Simulation summary

* NpSi2 (space group C2/c): WC electronic density of states near the Fermi level (within about 0.4 eV) 1.782 states/eV per atom, largest local magnetic moment (spin contribution) 3.345 μ_B
* pseudowollastonite-type strontium germanate, free carriers (electrons): r²SCAN + SOC peak thermoelectric power factor per relaxation time at 300 K 2.8 ×10¹⁰ W/(m K² s), peak thermoelectric power factor per relaxation time at 600 K 7.6 ×10¹⁰ W/(m K² s), peak thermoelectric power factor per relaxation time at 900 K 14 ×10¹⁰ W/(m K² s)
* Sc₂RuAg (space group P4/mmm): r²SCAN real part of the dielectric constant at a wavelength of 633 nm -1.3, Im(ε) at 633 nm 14
* β-Mn-type Mo₃Al₂C(100)/rock-salt LaBi(100): r²SCAN+rVV10 work of separation 2.15 J/m^2, shortest interatomic distance across the interface 2.55 Å, contact potential Vc 0.61 eV
* Mg₃Ir₄Ga₄ (space group Immm): r²SCAN Ir-5d N(EF) per eV per Ir atom 0.33, Ga-4s N(EF) per eV per Ga atom 0.061, Ga-4p N(EF) per eV per Ga atom 0.33
* CaCoF₆ (space group R3̄): r²SCAN+U calculated minimum vertical gap between the valence and conduction bands 2.21 eV
* Zr₂WTe₆ (space group C2/m): rev-vdW-DF2 crystallographic density Dx 7.487 g/cm3, average nearest-neighbor distance 2.827 Å, lattice parameter a 15.08 Å, unit-cell edge length b 3.767 Å, lattice parameter c 9.426 Å, conventional unit-cell parameter β 110.3 °
* B2 LuCd, (110) surface plane, 15.3 Å film: PBEsol electronic density of states near the Fermi level (within about 0.2 eV) 0.986 states/eV per atom
* AgCu₂TeSe₄ (space group I4̄2m): r²SCAN+rVV10 n(Ag 4d) per atom summed over filled states 9.8, DOS-weighted average of E − EF over occupied Ag 4d states -3.88 eV, n(Cu 3d) per atom summed over filled states 9.7, DOS-weighted average of E − EF over occupied Cu 3d states -2.53 eV, n(Te 5s) per atom summed over filled states 1.9, DOS-weighted average of E − EF over occupied Te 5s states -12.22 eV
* SrBi2O6 (space group P-31m), at 7.5 GPa: r²SCAN volume 14.8 A^3/atom; vs experiment: SrBi2O6 (P-31m) at ambient pressure: volume 15.77 Å³/atom (diffraction)
* Ca2AlNbO6 (space group P21/c), at 600 K: r²SCAN median mean free path of heat-carrying phonons 14 nm, median group velocity of heat-carrying phonons 4.1 km s⁻¹, median heat-carrier lifetime 2.7 ps
* Ga₇Te₁₀ (space group R32), free carriers (electrons): HSE06 peak thermoelectric power factor per relaxation time at 300 K 15 ×10¹⁰ W/(m K² s), peak thermoelectric power factor per relaxation time at 600 K 23 ×10¹⁰ W/(m K² s), peak thermoelectric power factor per relaxation time at 900 K 26 ×10¹⁰ W/(m K² s)